Calculated properties

Formula & Space group & observed & Theory & Volume at 300 K from a machine-learned potential including vibrational effects [Å^3/atom] \\
\hline
CaAgSb & P6$_{3}$mc & CaAgSb (Pnma): volume 24.75 Å³/atom (diffraction) & a learned potential, at 300 K with vibrations, on a structure that the potential relaxed and DFT didn't & 24.77 \\